DFT results

Calculations on monoclinic barium gold scandium telluride (BaAuScTe3) (C2/m) with r²SCAN+rVV10 yield a distance to the convex hull of 104 meV/atom, an atomization energy per atom of 4.19 eV atom⁻¹, a D_calc of 6.85 g/cc and a formation enthalpy with spin-orbit coupling of -1.220 eV atom⁻¹. With r²SCAN with HSE06 band edges, we obtain for interstitial H in Ta3N5 (Cmcm) a (+1/0) level relative to the valence band maximum of 2.23 eV and a donor ionization energy (+1/0) of 0.00 eV. Calculations on trigonal lanthanum aluminum chromium oxide (La3Al2CrO9) (P-3m1) with r²SCAN+U (remark: has imaginary modes) yield a frequency of the most unstable phonon mode of -149 cm⁻¹ and a frequency of the highest phonon mode of 803 cm⁻¹. Calculations on monoclinic Zn2CoTeO6 (C2/c) with r²SCAN+U yield a K0 of 132 GPa. Calculations on NdGeBO5 (P21/c) with r2SCAN meta-GGA yield an elastic constant C46 of -3.6 GPa. With DFT (PBEsol), we obtain for NaAlAsH (P63mc) (at 9 GPa) (remark: without LO-TO splitting) a highest optical phonon frequency at Γ of 1738 cm⁻¹. With r²SCAN+rVV10, we obtain for triclinic GaBrF (P-1) a distance to the convex hull of 61 meV/atom, an atomization energy per atom of 3.47 eV atom⁻¹ and a D_calc of 4.38 g/cc. Calculations on orthorhombic calcium hafnium oxide (Ca2HfO4) (Pbam) with r2SCAN meta-GGA yield a LTC in the direction of easiest heat flow at 300 K from the phonon Boltzmann equation at the r2SCAN level of 14.84 W m⁻¹ K⁻¹. Calculations on tetragonal bismuth tungsten oxide (Bi14WO24) (I4/m) with r2SCAN meta-GGA yield an absolute value of the spin moment μS at the W site (SOC included) of 0.23 Bohr magnetons. Calculations on tetragonal Tb2O(SeO3)2 (P42/ncm) with r2SCAN meta-GGA (remark: 4f levels left out) yield a distance to the convex hull of 0.0 meV/atom and a D_calc of 6.66 g/cc. With r2SCAN meta-GGA, we obtain for monoclinic CaPbCdO2I2 (Cm) a relative permittivity εr (electronic contribution, averaged over directions) of 4.970 and a long-wavelength index of refraction (isotropic average) of 2.229. With HSE06 hybrid DFT, we obtain for Ti on Ta's site in GeTa2O6 (Cc) (site 4a at 0.16 0.25 0.37) a (+1/0) level relative to the valence band maximum of 0.58 eV, a donor ionization energy (+1/0) of 2.72 eV, an acceptor ionization energy (0/-1) of 0.66 eV, a (0/-1) level's depth below the conduction band minimum of 2.64 eV, a (-1/-2) level relative to the valence band maximum of 2.60 eV and a (-1/-2) level's depth below the conduction band minimum of 0.70 eV. Calculations on NaPdAlF6 (P-31c) with r2SCAN meta-GGA yield a nearest-neighbour bond length d(Al–F) of 1.82 Å, a nearest-neighbour bond length d(Pd–F) of 2.18 Å and a nearest-neighbour bond length d(Na–F) of 2.32 Å. With r²SCAN+rVV10, we obtain for SiS2(110) on top of AgAlTe2(101) a work of interfacial separation of 0.196 J m⁻², a shortest interatomic distance across the interface of 2.86 Å and an interfacial dipole of -0.436 eV. Calculations on monoclinic rubidium barium iron chloride (RbBaFe2Cl8) (C2/m) with r²SCAN+U+rVV10 yield an electronic density of states at the Fermi level N(EF) of 0.72 per eV per atom. With r²SCAN+rVV10, we obtain for C10H12N2O2 (P-1) an electron effective mass along an axis tilted 19 degrees from [1−10] of 3.4 m₀, an electron effective mass along an axis tilted 8 degrees from [101] of 11 m₀ and an electron effective mass along an axis tilted 32 degrees from [11−1] of 16 m₀. Calculations on monoclinic Pb4MnSb3O13 (Cm) with r²SCAN+U yield a mean Bader atomic volume of lead of 21.1 Å3, a mean Bader atomic volume of manganese of 8.1 Å3, a mean Bader atomic volume of antimony of 9.0 Å3 and a mean Bader atomic volume of oxygen of 13.2 Å3. With HSE06 hybrid DFT, we obtain for a randomly mixed alloy of As2Te0.333Se2.667 (C2/m) a calculated energy gap including spin-orbit interaction of 0.98 eV, a calculated minimum direct energy gap of 1.08 eV and a calculated bowing parameter b of the energy gap of 0.39 eV. Calculations on tetragonal intermetallic Cr2Pt9Zn (P4/mmm) with r2SCAN meta-GGA yield an elastic constant C11 of 328 GPa, an elastic constant C12 of 189 GPa, an elastic constant C13 of 193 GPa, an elastic constant C33 of 326 GPa, an elastic constant C44 of 112 GPa and an elastic constant C66 of 109 GPa. With r²SCAN+rVV10, we obtain for BaSn2O3 (C2/m) a number of electrons in occupied 5p states per Ba atom of 5.9, a Ba 5p-band center vs. VBM (occupied states) of -13.57 eV, a number of electrons in occupied 5s states per Sn atom of 1.4, a Sn 5s-band center vs. VBM (occupied states) of -6.00 eV, a number of electrons in occupied 5p states per Sn atom of 1.4 and a Sn 5p-band center vs. VBM (occupied states) of -4.38 eV. Calculations on C8H8CuN10O4 (P21/c) with r²SCAN+rVV10 yield an effective mass of holes in the c direction of 5.1 m₀. With r2SCAN meta-GGA, we obtain for rhombohedral rubidium thallium oxide (RbTlO) (R3m) a lowest optical-branch frequency at the BZ center (negative for an imaginary mode) of 61.59 cm⁻¹, a relative permittivity εr (electronic contribution, averaged over directions) of 5.073 and a long-wavelength index of refraction (isotropic average) of 2.252. Calculations on rock-salt ZrC (Fm-3m) with revPBE+D3 yield an elastic stiffness c33 of 512 GPa, an elastic stiffness c44 of 156 GPa and an elastic stiffness c66 of 156 GPa. Experiment gives it a C44 of 159.3 GPa (single crystal, 298 K, carbon-deficient, ZrC0.89 to ZrC0.94). With HSE06 hybrid DFT, we obtain for trigonal GeBi4Te7 (P-3m1) a calculated largest gap near EF of 0.902 eV and a calculated ε(lowest unoccupied) − ε(highest occupied) of 0.902 eV. Experimentally, GeBi4Te7 (P-3m1) has a band gap of 0.22 eV (0 K, intrinsic conductivity against temperature).